{"compound": "BaSrSSe", "space_group": "R3m", "method": "GLLB-SC", "calculated bandgap energy [eV]": 4.3}
{"compound": "ZnFeP2O7", "space_group": "P-1", "method": "HSE", "calculated bandgap energy [eV]": 3.9}
{"compound": "ZnCd2Hg2Te5", "space_group": "I-4m2", "method": "HSE", "calculated bandgap energy [eV]": 0.9}
{"compound": "Ga8SbBr8Cl7", "space_group": "P2", "method": "evGW0", "calculated bandgap energy [eV]": 2.6}
{"compound": "YLi", "space_group": "Cmcm", "method": "r²SCAN", "calculated bandgap energy [eV]": 0.0}
{"compound": "NpTl5S5", "space_group": "P-1", "method": "HSE", "calculated bandgap energy [eV]": 1.3}
{"compound": "PdBiTe", "space_group": "Pmn21", "method": "HSE", "calculated bandgap energy [eV]": 0.0, "measured": "PdBiTe (cobaltite type, P213): band gap 0 eV (a metal, no gap)"}
{"compound": "C5H8NO3PS", "space_group": "P21/c", "method": "r2SCAN+rVV10", "calculated bandgap energy [eV]": 2.7}
{"compound": "Zr7HfC4As", "space_group": "R3m", "method": "HSE", "calculated bandgap energy [eV]": 0.0}
{"compound": "Al4NP2As", "space_group": "Pmm2", "system": "-1% uniaxial strain along [001]", "method": "HISS+SOC", "calculated bandgap energy [eV]": 1.9}
{"compound": "GaSbO4", "space_group": "I41/a", "method": "r²SCAN", "calculated bandgap energy [eV]": 1.7}
{"compound": "Sn6Au3Pd", "space_group": "P3m1", "method": "DFT-LDA", "calculated bandgap energy [eV]": 0.0}
{"compound": "MnNa6Se4", "space_group": "P63mc", "method": "HSE", "calculated bandgap energy [eV]": 2.6}
{"compound": "Na2ZnGe2S6", "space_group": "Cc", "system": "on the r2SCAN structure", "method": "B3LYP", "remark": "it relaxed far from the starting structure", "calculated bandgap energy [eV]": 3.8, "measured": "band gap 3.25 eV"}
{"compound": "InGd5", "space_group": "P4/mmm", "method": "HISS", "remark": "doubtful: it relaxed to a cell whose proportions differ from the given one's by over 8%", "calculated bandgap energy [eV]": 0.0}
{"compound": "Mg2IrO4", "space_group": "C2221", "system": "no spin", "method": "r²SCAN", "calculated bandgap energy [eV]": 0.4}
{"compound": "AlGaIr4Sc2", "space_group": "P4/mmm", "method": "r²SCAN", "calculated bandgap energy [eV]": 0.0}
{"compound": "Rb3NpP2O8", "space_group": "C2/m", "method": "r²SCAN", "calculated bandgap energy [eV]": 1.7}
{"compound": "In2CuNaSe4", "space_group": "I-4", "method": "HSE", "calculated bandgap energy [eV]": 1.4}
{"compound": "Ba4N2BrI", "space_group": "R-3m", "method": "r²SCAN", "calculated bandgap energy [eV]": 1.3}
{"compound": "RbBrF6", "space_group": "R-3m", "method": "HSE", "calculated bandgap energy [eV]": 5.2}
{"compound": "Ni8MnAlO14B2", "space_group": "Pm", "method": "HSE", "calculated bandgap energy [eV]": 0.3}
{"compound": "CdNaP", "space_group": "P4/nmm", "method": "LC-ωPBE", "calculated bandgap energy [eV]": 5.6}
{"compound": "CdCs2PH", "space_group": "P21/m", "method": "HSE", "calculated bandgap energy [eV]": 2.3}
{"compound": "MnTl2Cl3F", "space_group": "Immm", "method": "HSE", "calculated bandgap energy [eV]": 3.4}
{"compound": "NiN2O6", "space_group": "R-3", "method": "r2SCAN+U", "calculated bandgap energy [eV]": 3.5}
{"compound": "TbHICl", "space_group": "R3m", "method": "HSE", "remark": "4f levels left out", "calculated bandgap energy [eV]": 4.3}
{"compound": "NpDy2N4", "space_group": "Pbam", "method": "HSE", "remark": "4f levels left out", "calculated bandgap energy [eV]": 2.2}
{"compound": "InBa3S4Cl", "space_group": "I4/mcm", "system": "after r2SCAN+rVV10 structural relaxation", "method": "r2SCAN0", "calculated bandgap energy [eV]": 4.8}
{"compound": "olivine-type Cd2GeO4", "system": "geometry optimized with r2SCAN", "method": "LC-ωPBE", "calculated bandgap energy [eV]": 8.2, "measured": "band gap 3.15 eV (powder, photoelectrolysis spectra)"}
{"compound": "PdCuNi10", "space_group": "P-6m2", "method": "TM", "calculated bandgap energy [eV]": 0.0}
{"compound": "Sb2AsS2", "space_group": "C2/m", "system": "+4.5% biaxial strain parallel to (100)", "method": "rVV10", "calculated bandgap energy [eV]": 0.3}